Within r²SCAN, ZrNi2Zn (Fm-3m) is found to have a states at the Fermi level of 0.65 per eV per atom.
Within r²SCAN, Ti8Cu3Zn (P4/mmm) is found to have an absorption of a small sphere in water (400 to 700 nm) of 15 μm²/μm³ and an absorption of a small sphere in water (700 to 1350 nm) of 4.0 μm²/μm³.
Within DD-r2SCANH+SOC, WO2Cl2 (Pmc21) is found to have a calculated band gap of 4.33 eV. Measurements on WO2Cl2 (Cc) find a band gap of 2.8 eV (UV-vis diffuse reflectance).
CuMgP4O12 (C2/c) was studied in r2SCAN+U, where its quadrupole coupling size (Mg) equals 1.09 MHz and its highest NQR line (Mg) equals 0.321 MHz.
Within r²SCAN, La4AuSi5O18 (P1) is found to have a volume of 14.4 Å³ per atom.
Within r²SCAN, CaLaPt8B2 (P6/mmm) is found to have a volume of 16.4 Å³ per atom.
The (101) surface of RbBaTaS4 (Pnma) (ending in 2 S over Rb) was studied in r2SCAN+rVV10, where its outer atoms move out from slab middle (S) equals -0.04 Å.
AgAuGa2Se4 (I-4) was studied in r2SCAN+rVV10, where its electron mass (in the ab plane) equals 0.069 m_e and its electron mass (along c) equals 0.046 m_e.
Within r²SCAN, the (001) surface of Yb2Cr2C3 (C2/m) (ending in Yb over C) is found to have a surface energy of 1.24 J/m².
Pnma CaZrO3(001) on Fd-3m Si(100), fit 3 was studied in r2SCAN+rVV10, where its work of separation equals 1.30 J/m², its shortest distance across equals 1.73 Å and its interface dipole equals -2.34 eV.
CaCu5-type SrCu5 was studied in r²SCAN, where its density equals 7.17 g/cm³, its energy above competing phases equals 0 meV/atom, its cohesive energy equals 3.59 eV/atom and its states at Fermi level equals 0.47 per eV per atom.
Within r²SCAN, Cs3KAg2F9 (P-3m1) is found to have an electron mass (in the ab plane) of 3.9 m_e.
Within r²SCAN, LaAu8Al2 (P-1) is found to have a field gradient Vzz (La) of -2.53 ×10²¹ V/m², a field gradient's asymmetry (La) of 0.85, a quadrupole coupling size (La) of 12.6 MHz, a highest NQR line (La) of 2.49 MHz, a field gradient Vzz (Al) of 1.47 ×10²¹ V/m² and a field gradient's asymmetry (Al) of 0.97.
CuIn4SnS8 (R3m) was studied in r²SCAN, where its mean on site force constant (Cu) equals 38 N/m, its mean on site force constant (In) equals 118 N/m, its mean on site force constant (Sn) equals 124 N/m and its mean on site force constant (S) equals 109 N/m.
Nitrogen on the oxygen site (N_O) in double perovskite Ba2TmNbO6 was studied in r2SCAN with HSE06 band edges (remark: further charges may be stable), where its zero phonon line (electron capture at charge 0) equals 2.76 eV, its relaxation energy (electron capture at charge 0) equals 1.30 eV, its mean phonon energy (electron capture at charge 0) equals 51 meV, its lower bound on the Huang Rhys factor (electron capture at charge 0) equals 25.6, its classical barrier to nonradiative capture (electron capture at charge 0) equals 0.41 eV and its emission peak if radiative (electron capture at charge 0) equals 1.47 eV.
RbTl(BF4)2 (R-3m) was studied in r²SCAN, where its nearest neighbours (B–F) equals 1.40 Å, its nearest neighbours (Rb–F) equals 2.88 Å and its nearest neighbours (Tl–F) equals 3.08 Å.
Within r2SCAN+rVV10, SnPbSi2S6 (P312) is found to have a volume of 23.9 Å³ per atom.
Within r2SCAN+rVV10 with HSE06 band edges, a rhombohedral PtCoO2(0001)/trigonal InSiTe3(0001) Schottky contact (remark: this method failed a lab check: a barrier's change between two metals on one substrate) is found to have an electron barrier of 0.06 eV and a hole barrier of 0.81 eV.
InSnS3 (P-31m) (keeping the InGeS3 lattice) was studied in r2SCAN+D3(BJ), where its lowest optical phonon at the zone centre (negative if imaginary) equals 51.14 cm⁻¹.
Within r²SCAN, a (120)-oriented surface of Cd3GaO4 (Pmn2_1) is found to have a surface energy of 0.72 J/m².
Within r²SCAN, La5Ir3In2 (I2_13) is found to have a shear modulus of 17.1 GPa, a Young's modulus of 47.4 GPa, a Poisson ratio of 0.39, a density of 9.37 g/cm³, a hydrostatic bulk modulus of 71.4 GPa and a universal anisotropy index of 0.42.
Within r2SCAN+rVV10 shifted to the HSE06 gap, Y2ZnTe4 (Pnma) is found to have a calculated onset above band gap of 0.61 eV, an onset of direct absorption at 10 per μm of 2.64 eV, a direct absorption at 589 nm of 0.39 per μm and an efficiency of an ideal solar cell 0.5 μm thick by direct absorption of 14.3 %.
Within r2SCAN+rVV10 with HSE06 band edges, a film of monoclinic TiS3(001) on cubic AlSb(110) is found to have a valence offset (film less substrate) of -0.02 eV and a conduction offset (film less substrate) of -0.49 eV.
non-crystalline Ta0.53Nb0.47O2.5 was studied in r2SCAN+rVV10 (remark: a learned potential made the glass), where its density equals 5.555 g/cm³, its Young's modulus equals 68.892 GPa, its mean coordination of the cations equals 5.542, its mean bond length equals 1.952 Å and its formation energy equals -2.920 eV/atom.